DFT results

crystal & symmetry & system & method & volume [Å³ per atom] & measured \\
\hline
trigonal TlYAuAgO$_{4}$ & P3m1 & superlattice period 1 + 1 & SevenNet-0 (machine-learned potential) & 17.2 & - \\
Ge4Se3I2 & P-3m1 & - & r²SCAN+D4 & 26.6 & - \\
cubic CoAuAl$_{2}$ intermetallic & Fm$\bar{3}$m & - & DFT-PBE & 14.1 & - \\
Sn3SiO8 & Immm & - & rigid-ion Morse (force field) & 11.1 & - \\
PtIrCl7F & C2 & no spin & r²SCAN+rVV10 & 23.2 & - \\
rhombohedral lithium iron molybdenum oxide Li$_{4}$Fe$_{3}$MoO$_{8}$ & R$\bar{3}$m & - & r²SCAN+U & 9.4 & - \\
matlockite-type BaFBr & P4/nmm & - & DFT-PBE & 26.1 & volume 25.20 Å³/atom (diffraction) \\
RuLi$_2$F & R$\bar{3}$m & - & DFT-r2SCAN & 10.7 & - \\
triclinic Re$_{3}$S$_{4}$Br & P$\bar{1}$ & - & r²SCAN+rVV10 & 21.5 & - \\
2H-LiNbS2 & P63/mmc & -1% uniaxial strain along [0001] & DFT-PBEsol & 15.3 & unstrained LiNbS2 (P63/mmc): volume 15.49 Å³/atom (diffraction) \\
wurtzite SiC & - & - & PET-MAD-S 1.6 (machine-learned potential) & 10.4 & volume 10.34 Å³/atom (diffraction) \\
hexagonal Pt$_{3}$CdGa$_{2}$ intermetallic & P6/mmm & - & DFT-r2SCAN & 18.1 & - \\
hexagonal mercury zinc sulfide HgZnS$_{2}$ & P6$_{3}$mc & - & DFT-PBEsol & 22.2 & - \\
rhombohedral RbO$_{3}$Cl & R3m & - & DFT-r2SCAN & 17.1 & volume 17.51 Å³/atom (diffraction) \\
trigonal sodium copper sulfide NaCu$_{2}$S$_{2}$ & P$\bar{3}$m1 & - & DFT-r2SCAN & 17.1 & - \\
triclinic sodium iron sulfide NaFe$_{4}$S$_{4}$ & P1 & - & r²SCAN+rVV10 & 19.6 & - \\
Ca2CrF6 & Pmma & - & r²SCAN+U & 13.9 & - \\
LiAlSi2O6 & C2/c & - & DFT-r2SCAN & 9.7 & volume 9.71 Å³/atom (293 K, diffraction) \\
orthorhombic Pb$_{3}$Br$_{2}$ClF$_{3}$ & Cmme & nonmagnetic calculation & DFT-r2SCAN & 21.8 & - \\
tetragonal RbTe$_{2}$O$_{4}$Cl & P4/mmm & - & r²SCAN+rVV10 & 16.9 & - \\
orthorhombic AlYbO$_{3}$ & - & - & DFT-HSE06 & 10.0 & - \\
TaNbC2 & P-4m2 & - & PET-OMAD-S (machine-learned potential) & 13.8 & - \\
InGaP2 & P3m1 & +1.2% uniaxial strain along [0001] & PW91 & 23.9 & - \\
cubic Mn$_{2}$TiSn intermetallic & Fm$\bar{3}$m & - & r²SCAN+rVV10 & 16.0 & - \\